Calculated properties

orthorhombic Rb2P3(001)/cubic InSb(100) interface by r²SCAN+rVV10 -> interface separation energy 0.55 J m-2, minimum interfacial distance 2.61 Å, interfacial dipole shift -3.34 eV
Cu2GeSb2S6 (P1), no spin by optB86b-vdW -> volumetric mass density 4.06 g/cm³
La6Mg2CO (Fm-3m) by r²SCAN -> spectral reflectance R(λ) at 450 nm 49 %, spectral reflectance R(λ) at 550 nm 57 %, spectral reflectance R(λ) at 633 nm 59 %, spectral reflectance R(λ) at 650 nm 59 %
AcZn2PN4 (I-42m) by PBEsol -> average volume per atom 12.3 A^3/atom
Sc10Si3Sb3 (P-62m) by r²SCAN -> real part ε1 of the complex permittivity for 633 nm light 4.8, dielectric loss factor ε″ at 633 nm wavelength 17
TiRh3 deposited on GaN(000-1) by r²SCAN with HSE06 band edges (remark: this method failed its lab check) -> Schottky barrier height for electrons 0.50 eV, Schottky barrier height for holes 2.65 eV
La3Pd2Zn2Si4 (Immm) by r²SCAN -> stiffness matrix element C11 133 GPa, stiffness matrix element C12 62.8 GPa, stiffness matrix element C13 64.1 GPa, stiffness matrix element C22 164 GPa, stiffness matrix element C23 78.4 GPa, stiffness matrix element C33 160 GPa
Ba3Pt2Bi3 (Cmcm) by r²SCAN+rVV10 -> Fermi-level DOS including spin-orbit effects 0.39 per eV per atom
NaGaOS (Pmc2_1) by HSE06 -> computed band gap 4.07 eV
SrAs2O6 (P6_3/mcm) by r²SCAN -> strongest IR peak position 533 cm^-1, IR intensity of the most intense mode 2593 km/mol, sum of IR intensities 5652 km/mol, max. polar LO freq. 780 cm^-1
Sc5HfNi6 (Immm) by r²SCAN -> stiffness matrix element C44 51.0 GPa, stiffness matrix element C55 48.7 GPa, stiffness matrix element C66 50.2 GPa
MgMnN2 (R-3m), at 600 K by r²SCAN -> ω at 50% κph accumulation 175 cm^-1, ω at 90% κph accumulation 386 cm^-1
orthorhombic barium cerate (Pnma) by r²SCAN -> electric field gradient Vzz at Ba -8.00 ×10²¹ V/m², electric field gradient asymmetry η at the barium nucleus 0.01, Ba quadrupolar coupling constant CQ (absolute value) 45.7 MHz, highest-frequency Ba NQR line 22.8 MHz, electric field gradient Vzz at Ce 3.22 ×10²¹ V/m², electric field gradient asymmetry η at the cerium nucleus 0.95
MgCdSn2As4 (I-4) by PBEsol -> lowest ω_opt(Γ) (< 0 if imaginary) 47.02 cm^-1, Tr(κL)/3 at 300 K 6.112 W/mK, κL perpendicular to c at 300 K 6.158 W/mK, lattice thermal conductivity in the c direction at 300 K 6.021 W/mK, mean phonon thermal conductivity κph at 300 K, excluding phonon-isotope scattering 6.183 W/mK
delta-tantalum nitride by BEEF-vdW -> average volume per atom 10.8 A^3/atom; vs lab value: TaN (P6/mmm): volume = 11.31 Å³/atom (diffraction)
Ba2CaF6 (Immm), F-site vacancy (VF), site 4h at 0 0.28 0.5, in the growth that favours it most by r²SCAN with HSE06 band edges (remark: further charges may be stable) -> defect formation energy at mid-gap -2.59 eV
PbSnO3/BaZrxHf1−xO3 (x = 0.5) heterostructure on a (001) BaZr0.5Hf0.5O3 substrate by a dielectric-dependent hybrid + spin-orbit coupling -> valence band discontinuity ΔEv (positive if higher in the first layer) 0.710 eV, computed band gap of the first layer 2.809 eV, computed band gap of the second layer 5.394 eV
MgCu4Al (F-43m) by r²SCAN -> real part ε1 of the complex permittivity for 633 nm light -13, dielectric loss factor ε″ at 633 nm wavelength 26
ScVCo2Sb2 (Pmn2_1), at 300 K by r²SCAN -> 3rd-order/2nd-order force ratio in percent for thermal displacements with classical statistics 13, four-phonon share of heat-carrying phonon scattering in per cent 3, percentage contribution of tunneling to thermal conductivity 1
Co3MnSe4 (P-4m2) by r²SCAN+rVV10 -> volumetric mass density 5.26 g/cm³, energy relative to competing phases 35 meV per atom, cohesive energy (E_coh) 4.08 eV per atom
SnB2TiO6 (R-3) by MACE-MPA-0 (machine-learned potential) -> bulk modulus K 114 GPa
Li2UGeSe4 (P2/m) by r²SCAN shifted to the HSE06 gap -> static index of refraction (electronic only) 2.84, high-frequency dielectric constant ε∞ 8.09, n at 589 nm 3.29, birefringence in the long-wavelength limit 0.286, birefringence Δn at 589 nm 0.969, direct absorption onset at α = 1 μm⁻¹ 1.86 eV
a-O0.6La0.4, holes trapped by the film itself, mean over sites by r²SCAN (remark: the same calculation in HSE06 failed its lab check; a learned potential made the glass) -> double donor level (2+/1+) above Ev 0.80 eV, donor level (1+/0) above Ev 0.21 eV, transition level (2+/0) above Ev 0.51 eV
LaNi2Al3 (Cmcm) by r²SCAN -> volumetric mass density 5.54 g/cm³, energy relative to competing phases -22 meV per atom, cohesive energy (E_coh) 4.66 eV per atom, DOS at the Fermi level 0.42 per eV per atom
Pd5In (Cmmm) by PET-OMat-S (machine-learned potential) -> lowest ω_opt(Γ) (< 0 if imaginary) 114.0 cm^-1
Mn2Co5SiB2 (P4/mbm) by r²SCAN -> bulk modulus K 235 GPa
MgAl2TeSe3 (P1), (001) face, outermost layer a half-occupied layer of Al, subsurface Te, from the bulk band edges by HSE06 -> surface IP 6.68 eV
V2Pd6Pt (C2/m) by r²SCAN (remark: metallic, and in good metals electrons carry most of the heat) -> bulk-to-shear modulus ratio 2.37, longitudinal speed of sound 4.97 km/s, transverse acoustic velocity 2.58 km/s, average sound velocity 2.89 km/s, Debye temp. 352 K, minimum phonon thermal conductivity 0.94 W/mK
Mn3ZnC (Pm-3m), -2.4% biaxial strain in the (110) plane by r²SCAN -> average volume per atom 12.1 A^3/atom
V3Cr3Ga2 (R32) by r²SCAN -> occupation n_3d per V atom 3.9, V 3d-band center vs. EF (occupied states) -1.79 eV, occupation n_3d per Cr atom 5.1, Cr 3d-band center vs. EF (occupied states) -2.01 eV, occupation n_4s per Ga atom 1.2, Ga 4s-band center vs. EF (occupied states) -7.41 eV
zinc blende boron arsenide (F-43m), F_i migration, charge state -1 by r²SCAN -> migration energy (Em) for three-dimensional transport 0.84 eV
Ac(HF)(BF4)2F (P2_1/m) by r²SCAN -> rigidity modulus 13.9 GPa, Young modulus 36.2 GPa, Poisson's ratio σ 0.31, volumetric mass density 3.86 g/cm³, bulk modulus under hydrostatic loading 30.3 GPa, universal elastic anisotropy (AU) 2.2